DFT results

Q: What does r²SCAN+U give for Cs2KCo2O5 in Cm?
A: The volume is 23.2 Å³/atom.

Experiment gives Ba2OTe (P4/nmm) a volume of 31.49 Å³/atom (200 K, diffraction).
Task: estimate the DFT (PBE) result for Ba2OTe in P4/nmm.
Answer: volume 32.7 Å³/atom

Experiment gives Na (Im-3m) a volume of 39.49 Å³/atom (293 K, diffraction).
Q: What does rVV10 give for elemental sodium in Im-3m?
A: The volume is 34.7 Å³/atom.

Task: estimate the r²SCAN+U result for Cs2CoO3 in C2/m.
Answer: volume 22.2 Å³/atom